As measured, Ti2Co (Fd-3m, 300 K) is found to have a resistivity of 77 μΩ cm.
Tb2Al3Si2 (C2/m, 298 K) was studied experimentally, and its resistivity equals 22 μΩ cm.
La2Ni2In (P4/mbm, tetragonal Mo2FeB2 type, along c, 300 K) was studied experimentally, and its resistivity equals 63 μΩ cm.